{"formula": "MoAg", "sg": "P4/nmm", "case": "using the ZrAg cell parameters", "xc": "r²SCAN", "ρλ perpendicular to the c-axis [10⁻¹⁶ Ω m²]": 9.337, "ρ_0 × λ (∥ c) [10⁻¹⁶ Ω m²]": 15.33}
{"formula": "Cs2TcI4Cl2", "sg": "I4/mmm", "xc": "r²SCAN+rVV10", "maximum atomic magnetic moment μ_max [μ_B]": 2.09, "saturation magnetic polarisation J_s [T]": 0.00, "energy of the lowest non-ferromagnetic order relative to the ferromagnetic state [meV per magnetic atom]": -11}
{"formula": "CrTiO5", "sg": "Cc", "xc": "r²SCAN+rVV10", "net spin moment [μ_B/atom]": 0.00}
{"formula": "NbMo2Ga", "sg": "P42/mmc", "xc": "r²SCAN+rVV10", "highest ⁹³Nb NQR transition frequency ν_NQR [MHz]": 18.95}
{"formula": "Na2BeH4", "sg": "Fddd", "xc": "BSE on r²SCAN", "linear dichroism in Be K-edge XAS [Mb]": 7, "E_CBM − E_peak for the first Be K-edge XANES peak (BSE) [eV]": 1.9}
{"formula": "MnSb2O6", "sg": "P-31m", "xc": "r²SCAN+U", "maximum atomic magnetic moment μ_max [μ_B]": 4.37, "saturation magnetic polarisation J_s [T]": 0.00, "energy of the lowest non-ferromagnetic order relative to the ferromagnetic state [meV per magnetic atom]": -3, "measured": "saturation moment per atom = 0.5444 μB (powder, in a saturating field, 2.4 K, pulsed-field magnetisation up to 25 T); MnSb2O6 (trigonal chiral P321): ordered moment = 4.6 μB (for Mn, 2.6 K, neutron powder diffraction)"}
{"formula": "InBPSb", "sg": "P3m1", "xc": "LAK", "hole effective mass (harmonic mean over directions) [m_e]": 0.182}
{"formula": "baddeleyite (ZrO2)", "xc": "diffusion Monte Carlo on cohesion (with LDA's fixed nodes, against r²SCAN+rVV10)", "DMC correction to the cohesive energy [eV/atom]": 0.02}
{"formula": "Na11Au9", "sg": "R-3m", "xc": "r²SCAN", "mass density [g/cm³]": 7.83, "atomization energy per atom [eV/atom]": 2.44, "total DOS at the Fermi energy [per eV per atom]": 0.29}
{"formula": "AgAl3", "sg": "Cmmm", "xc": "r²SCAN", "density of states within about 0.2 eV of the Fermi energy [states/eV per atom]": 0.336, "Fermi-surface average of v_F [10⁵ m/s]": 10.96, "directionally averaged bare plasma frequency [eV]": 9.684, "⟨ρλ⟩ (orientational average) [10⁻¹⁶ Ω m²]": 7.098}
{"formula": "ordered Ba0.75Ca0.25S", "sg": "Pm-3m", "xc": "PBEsol", "remark": "doubtful: the cell and its end members may not have kept one structure", "mixing energy relative to CaS and BaS in the Fm-3m structure [meV per atom]": 78.23}
{"formula": "TlMoO2F3", "sg": "P21", "xc": "HSE06", "computed smallest direct band-gap energy E_g,dir [eV]": 3.92, "computed band gap with SOC [eV]": 3.91}
{"formula": "CsLi2BrCl2", "sg": "Immm", "xc": "r²SCAN+rVV10", "V/N [Å3/atom]": 25.4}
{"formula": "V5W5Os6", "sg": "P1", "case": "NSP calculation", "xc": "r²SCAN", "mass density [g/cm³]": 16.60, "atomization energy per atom [eV/atom]": 7.16, "total DOS at the Fermi energy [per eV per atom]": 0.79}
{"formula": "hcp Hf", "sg": "P63/mmc", "xc": "MS2", "density of states within about 0.2 eV of the Fermi energy [states/eV per atom]": 0.749, "Fermi-surface average of v_F [10⁵ m/s]": 3.839}
{"formula": "K4AgAuSb2", "sg": "C2/m", "xc": "PET-MAD-S 1.6 (machine-learned potential)", "Debye temperature derived from elastic moduli [K]": 127.4}
{"formula": "ordered Hg0.5Cd0.5Te", "sg": "Cmmm", "xc": "r²SCAN+rVV10", "mass density [g/cm³]": 6.45, "decomposition energy (negative if stable) [meV per atom]": 62, "atomization energy per atom [eV/atom]": 2.05}
{"formula": "ZrBe2H2", "sg": "P-3m1", "xc": "r²SCAN", "bulk resistivity at room temperature [uOhm cm]": 16.4}
{"formula": "zinc-blende BAs", "case": "(001) plane strained biaxially by +1.5%", "xc": "PBEsol", "computed band gap [eV]": 0.77, "measured": "unstrained BAs (cubic (zinc blende), F-43m): band gap = 1.82 eV (single crystal, 300 K, UV-visible absorption)"}
{"formula": "CuAlSe2", "sg": "R-3m", "xc": "SevenNet-l3i5 (machine-learned potential)", "E_form [eV/atom]": -0.49}
{"formula": "ZnGa2ZrN4", "sg": "R3m", "xc": "PBEsol", "mass density [g/cm³]": 6.23}
{"formula": "AlB2-type ZrB2", "case": "+1.6% strain along [11-20], no Poisson relaxation", "xc": "PBEsol", "density of states within about 0.2 eV of the Fermi energy [states/eV per atom]": 0.101, "directionally averaged bare plasma frequency [eV]": 4.314, "⟨ρλ⟩ (orientational average) [10⁻¹⁶ Ω m²]": 23.78, "ΔE vs. the undeformed cell [meV per atom]": 4.613, "uniaxial stress (+ tensile, − compressive) [GPa]": 8.979}
{"formula": "WB", "sg": "Fm-3m", "xc": "r²SCAN", "V/N [Å3/atom]": 11.0, "measured": "WB (I41/amd): volume = 10.27 Å³/atom (diffraction)"}
{"formula": "LuNi", "sg": "Pnma", "xc": "r²SCAN", "E_form [eV/atom]": -0.45, "measured": "formation enthalpy = -95 kJ/mol, or -0.49 eV per atom (by high-temperature direct synthesis calorimetry)"}